First-principles data

A (1 1 0) slab of RhCr3 (No. 223) (Cr termination above Cr and Cr) was studied in r2SCAN, where its work function equals 3.93 eV. Al3Co2Ti3 (No. 189) was studied in HSE06, where its calculated band gap equals 0.00 eV. The random-alloy phase of BaZrxSn1−xO3 (x = 0.381) (No. 221) was studied in r2SCAN, where its mixing energy equals -14.8 meV/atom, its interaction parameter equals -0.313 eV per shared site, its density equals 6.78 g/cm³ and its volume above Vegard's law equals 0.0 %. I-42d AgAlS2(101) on a F-43m TaRuSb(110) substrate was studied in r2SCAN+rVV10 with HSE06 band edges, where its valence offset (film less substrate) equals -1.62 eV and its conduction offset (film less substrate) equals 0.33 eV. Within r2SCAN, Co3Ta4 (No. 191) is found to have a mean Bader charge (Ta) of 0.53 e and a mean Bader charge (Co) of -0.71 e. Within HSE06, Li(Ca) in SnPtCa2O6 (No. 14) (remark: further charges may be stable) is found to have a transition level above valence band (0/-1) of 0.33 eV and a transition level below conduction band (0/-1) of 2.42 eV. Pt2Rh3La (No. 191) was studied in r2SCAN, where its states at the Fermi level per eV per atom of its element (La 5d) equals 0.20, its states at the Fermi level per eV per atom of its element (La 4f) equals 0.057, its states at the Fermi level per eV per atom of its element (Rh 4d) equals 0.95 and its states at the Fermi level per eV per atom of its element (Pt 5d) equals 0.43. Within PBEsol, Ga2CoFe5 (No. 55) (-0.5% uniaxial strain along [100]) is found to have a density of states within about 0.4 eV of the Fermi level of 0.755 states/eV per atom, a spin polarisation near the Fermi level of -50.69 %, a largest spin moment on one atom of 2.398 μB, an energy relative to the unstrained cell of 0.145 meV/atom and a uniaxial stress, positive in tension of -0.852 GPa. Hole carriers in KYP2O7 (potassium yttrium diphosphate) (No. 63) was studied in HSE06 with spin–orbit coupling, where its Seebeck coefficient at 600 K (doping 1e+18 per cm³) equals 791 μV/K, its Seebeck coefficient at 600 K (doping 1e+19 per cm³) equals 593 μV/K, its Seebeck coefficient at 600 K (doping 1e+20 per cm³) equals 396 μV/K and its Seebeck coefficient at 600 K (doping 1e+21 per cm³) equals 208 μV/K. Within r2SCAN, CaRhSn (P4/nmm) is found to have a volume of 23.2 Å³/atom. Within TASK, SrRuO3 (monostrontium ruthenate) (No. 74) is found to have a largest spin moment on one atom of 1.472 μB. In experiments on SrRuO3 (Pnma), the ordered moment is 1.4 μB (for Ru, neutron powder diffraction). α-caesium antimony chloride (No. 150) was studied in r2SCAN, where its formation energy equals -1.64 eV/atom. Within r2SCAN+U, UTl3F7 (No. 8) is found to have an energy above hull of 20 meV/atom and a density of 7.27 g/cm³. TlMgNpCl6 (P-31c) was studied in r2SCAN+U, where its sizes of spin moments (with spin-orbit coupling, Np) equals 3.58 μB and its net spin moment (with spin-orbit coupling) equals 3.88 μB per formula unit. Within r2SCAN shifted to the HSE06 gap, BaPtO3 (P63mc) is found to have a refractive index at 589 nm (across c) of 2.14 and a refractive index at 589 nm (along c) of 2.44. Within RPA@r2SCAN, GaPtV2 (No. 123) is found to have a formation energy of -0.47 eV/atom. V2Rb2Br5Cl (No. 38) was studied in HSE06 (remark: not the ground state), where its calculated band gap equals 3.32 eV. Mg2As2O7·2H2O (No. 14) was studied in r2SCAN, where its shear modulus equals 37.6 GPa, its Young's modulus equals 93.4 GPa, its Poisson ratio equals 0.24, its density equals 3.30 g/cm³, its hydrostatic bulk modulus equals 58.1 GPa and its universal anisotropy index equals 0.38. Experiment gives MgHAsO4(H2O)0.5 (alloy, monoclinic) a density of 3.155 g/cm³ (288 K, synthetic, specific gravity). A (1 1 0) slab of ZnSc3C (No. 221) was studied in r2SCAN, where its work function equals 2.68 eV. Within r2SCAN+rVV10, C32H34N4O10 (No. 2) is found to have a mean Bader charge (C) of 0.41 e, a mean Bader charge (H) of 0.13 e, a mean Bader charge (O) of -1.22 e and a mean Bader charge (N) of -1.30 e. ScPS4 (scandium thiophosphate) (No. 14) was studied in HSE06, where its calculated least direct gap equals 2.77 eV and its calculated band gap with spin-orbit coupling equals 2.77 eV. Within r2SCAN, Zn5Pd5Y2 (No. 47) is found to have an absorption of a small sphere in water (400 to 700 nm) of 26 μm²/μm³ and an absorption of a small sphere in water (700 to 1350 nm) of 4.3 μm²/μm³. Within r2SCAN, Cu3Nd3Sb4 (No. 220) is found to have a nearest neighbours (Cu–Sb) of 2.70 Å and a nearest neighbours (Nd–Cu) of 2.98 Å. MgHfZn2 (P4/mmm) was studied in r2SCAN, where its shear modulus equals 57.5 GPa, its Young's modulus equals 143 GPa, its Poisson ratio equals 0.25, its density equals 7.98 g/cm³, its hydrostatic bulk modulus equals 93.8 GPa and its universal anisotropy index equals 1.6.